{"formula": "LiNbO3-type MgTiO3", "xc": "r2SCAN meta-GGA", "mean atomic volume V_at (T = 300 K) [A^3/atom]": 10.31, "theoretical density at a temperature of 300 K [g cm⁻³]": 3.87, "static bulk modulus [GPa]": 175, "bulk modulus K at T = 0 K [GPa]": 168, "bulk modulus K at T = 300 K [GPa]": 165, "heat capacity at constant pressure (T = 300 K) [J/(mol K)]": 93.0, "expt.": "MgTiO3 (R-3): volume 10.26 Å³/atom (diffraction), bulk modulus 161 GPa (single crystal, high-pressure single-crystal X-ray diffraction), heat capacity 93.05 J/(mol K) (298.15 K, evaluated compilation); MgTiO3 (rhombohedral, R-3): density 3.84 g/cm³"}
{"formula": "AuSb2F12", "sg": "P-1", "xc": "r²SCAN+rVV10", "lattice vibrational entropy at 50 K [J/(mol K)]": 56, "lattice vibrational entropy at 100 K [J/(mol K)]": 140, "lattice vibrational entropy at 200 K [J/(mol K)]": 286, "lattice vibrational entropy at 298 K [J/(mol K)]": 399, "lattice vibrational entropy at 600 K [J/(mol K)]": 632, "lattice vibrational entropy at 1000 K [J/(mol K)]": 816}
{"formula": "tetragonal Ba2SrZn", "sg": "No. 123", "xc": "r2SCAN meta-GGA", "E_hull [meV atom⁻¹]": 9, "E_coh [eV atom⁻¹]": 1.94, "density of states at the Fermi level [per eV per atom]": 0.87, "bare electronic specific heat coefficient γ [mJ/(mol K²)]": 8.20, "crystallographic density D_x [g cm⁻³]": 3.75}
{"formula": "monoclinic Zn3(AsO4)2", "sg": "No. 14", "xc": "r2SCAN meta-GGA", "constant-volume heat capacity at 50 K [J/(mol K)]": 49, "constant-volume heat capacity at 100 K [J/(mol K)]": 116, "constant-volume heat capacity at 200 K [J/(mol K)]": 196, "constant-volume heat capacity at 298 K [J/(mol K)]": 242, "constant-volume heat capacity at 600 K [J/(mol K)]": 295, "constant-volume heat capacity at 1000 K [J/(mol K)]": 313}
{"formula": "tetragonal Pd8In2As", "sg": "No. 123", "xc": "r2SCAN meta-GGA", "E_hull [meV atom⁻¹]": 5, "E_coh [eV atom⁻¹]": 4.19, "density of states at the Fermi level [per eV per atom]": 0.25, "bare electronic specific heat coefficient γ [mJ/(mol K²)]": 6.6, "crystallographic density D_x [g cm⁻³]": 10.85}
{"formula": "cubic MgYRh4", "sg": "No. 216", "xc": "PBEsol+DMFT", "electronic specific heat coefficient [mJ/(mol K²)]": 11.118}
{"formula": "orthorhombic TlMnZrTe3", "sg": "No. 63", "xc": "r²SCAN+rVV10", "E_hull [meV atom⁻¹]": 8, "E_coh [eV atom⁻¹]": 3.95, "density of states at the Fermi level [per eV per atom]": 0.35, "bare electronic specific heat coefficient γ [mJ/(mol K²)]": 4.86, "crystallographic density D_x [g cm⁻³]": 7.03, "formation energy per atom including spin-orbit coupling [eV atom⁻¹]": -0.700}
{"formula": "cubic TiN", "sg": "No. 221", "xc": "r2SCAN meta-GGA", "lowest zone-center optical phonon frequency (negative if imaginary) [1/cm]": 179.2, "average linear thermal expansion coefficient at 300 K [×10⁻⁶ K⁻¹]": 9.882, "Gruneisen gamma at 300 K": 2.189, "constant-pressure heat capacity at 300 K [J/(mol K)]": 42.68, "298.15 K entropy [J/(mol K)]": 40.22, "expt.": "TiN (B1, Fm-3m): heat capacity 37.1 J/(mol K) (298.15 K); TiN (Fm-3m): linear thermal expansion coefficient 9.4 10⁻⁶/K (mean), standard entropy 7.24 cal/(mol K) (S(298.15 K) - S(0 K))"}
{"formula": "hexagonal YPdPtIn", "sg": "No. 186", "xc": "r2SCAN meta-GGA", "E_hull [meV atom⁻¹]": 0.0, "E_coh [eV atom⁻¹]": 5.07, "density of states at the Fermi level [per eV per atom]": 0.58, "bare electronic specific heat coefficient γ [mJ/(mol K²)]": 5.44, "crystallographic density D_x [g cm⁻³]": 10.39, "formation energy per atom including spin-orbit coupling [eV atom⁻¹]": -0.976}
{"formula": "monoclinic Sc4Co2In5", "sg": "No. 10", "xc": "r2SCAN meta-GGA", "E_hull [meV atom⁻¹]": 0.0, "E_coh [eV atom⁻¹]": 3.85, "density of states at the Fermi level [per eV per atom]": 0.42, "bare electronic specific heat coefficient γ [mJ/(mol K²)]": 10.8, "crystallographic density D_x [g cm⁻³]": 6.45}
{"formula": "tetragonal PtAlCrO6", "sg": "No. 102", "xc": "r2SCAN meta-GGA", "lattice vibrational entropy at 50 K [J/(mol K)]": 3.6, "lattice vibrational entropy at 100 K [J/(mol K)]": 18.9, "lattice vibrational entropy at 200 K [J/(mol K)]": 69.3, "lattice vibrational entropy at 298 K [J/(mol K)]": 121.5, "lattice vibrational entropy at 600 K [J/(mol K)]": 248.4, "lattice vibrational entropy at 1000 K [J/(mol K)]": 356.4}
{"formula": "tetragonal Ce2RuRh3P4", "sg": "No. 115", "xc": "r2SCAN meta-GGA", "E_hull [meV atom⁻¹]": 0.0, "E_coh [eV atom⁻¹]": 5.62, "density of states at the Fermi level [per eV per atom]": 0.62, "bare electronic specific heat coefficient γ [mJ/(mol K²)]": 14.5, "crystallographic density D_x [g cm⁻³]": 8.25}
{"formula": "Tl5Pb3Cl12", "sg": "P-62m", "xc": "r²SCAN+rVV10", "E_hull [meV atom⁻¹]": 69, "E_coh [eV atom⁻¹]": 3.09, "density of states at the Fermi level [per eV per atom]": 0.50, "bare electronic specific heat coefficient γ [mJ/(mol K²)]": 23.4, "crystallographic density D_x [g cm⁻³]": 5.77, "formation energy per atom including spin-orbit coupling [eV atom⁻¹]": -1.158}
{"formula": "tetragonal Lu3Ru2Al", "sg": "No. 123", "xc": "PBEsol+DMFT", "electronic specific heat coefficient [mJ/(mol K²)]": 7.572}
{"formula": "rhombohedral ordered HfSb0.5As0.5", "sg": "No. 160", "xc": "r2SCAN meta-GGA", "E_hull [meV atom⁻¹]": 52, "E_coh [eV atom⁻¹]": 5.40, "density of states at the Fermi level [per eV per atom]": 0.06, "bare electronic specific heat coefficient γ [mJ/(mol K²)]": 0.30, "crystallographic density D_x [g cm⁻³]": 10.6, "formation energy per atom including spin-orbit coupling [eV atom⁻¹]": -0.870}
{"formula": "tetragonal Fe3NiIr4", "sg": "No. 139", "xc": "r2SCAN meta-GGA", "E_hull [meV atom⁻¹]": 28, "E_coh [eV atom⁻¹]": 6.02, "density of states at the Fermi level [per eV per atom]": 0.54, "bare electronic specific heat coefficient γ [mJ/(mol K²)]": 10.24, "crystallographic density D_x [g cm⁻³]": 15.76, "formation energy per atom including spin-orbit coupling [eV atom⁻¹]": -0.132}
{"formula": "LaPtGa4", "sg": "Cmcm", "xc": "r2SCAN meta-GGA", "E_hull [meV atom⁻¹]": 56, "E_coh [eV atom⁻¹]": 4.24, "density of states at the Fermi level [per eV per atom]": 0.28, "bare electronic specific heat coefficient γ [mJ/(mol K²)]": 3.96, "crystallographic density D_x [g cm⁻³]": 8.76, "formation energy per atom including spin-orbit coupling [eV atom⁻¹]": -0.739}
{"formula": "HfTiIr2Co2Ga2", "sg": "P-4m2", "case": "on the lattice of HfMnIr2Co2Ga2", "xc": "PBEsol+DMFT", "electronic specific heat coefficient [mJ/(mol K²)]": 33.632}
{"formula": "tetragonal Ni4BeSi", "sg": "No. 123", "xc": "r²SCAN, harmonic, at constant volume", "r2SCAN harmonic phonon heat capacity at 298 K [J/(mol K)]": 127.8}
{"formula": "rhombohedral Y2Pd6B", "sg": "No. 166", "xc": "r2SCAN meta-GGA", "E_hull [meV atom⁻¹]": 0.0, "E_coh [eV atom⁻¹]": 5.19, "density of states at the Fermi level [per eV per atom]": 0.26, "bare electronic specific heat coefficient γ [mJ/(mol K²)]": 5.58, "crystallographic density D_x [g cm⁻³]": 9.43}
{"formula": "cubic Zr3Ni6Al2", "sg": "No. 229", "xc": "r2SCAN meta-GGA", "E_hull [meV atom⁻¹]": 14, "E_coh [eV atom⁻¹]": 5.32, "density of states at the Fermi level [per eV per atom]": 0.76, "bare electronic specific heat coefficient γ [mJ/(mol K²)]": 19.6, "crystallographic density D_x [g cm⁻³]": 7.25}
{"formula": "trigonal Ti3TeSe6", "sg": "No. 164", "xc": "r²SCAN+rVV10", "E_hull [meV atom⁻¹]": 88, "E_coh [eV atom⁻¹]": 4.43, "density of states at the Fermi level [per eV per atom]": 0.30, "bare electronic specific heat coefficient γ [mJ/(mol K²)]": 7.2, "crystallographic density D_x [g cm⁻³]": 5.24, "formation energy per atom including spin-orbit coupling [eV atom⁻¹]": -1.091}
{"formula": "Mg2YRu2", "sg": "I4/mmm", "xc": "PBEsol+DMFT", "electronic specific heat coefficient [mJ/(mol K²)]": 22.345}
{"formula": "tetragonal CuNi4AlP", "sg": "No. 123", "case": "lattice fixed to that of PdNi4AlP", "xc": "PBEsol+DMFT", "electronic specific heat coefficient [mJ/(mol K²)]": 8.267}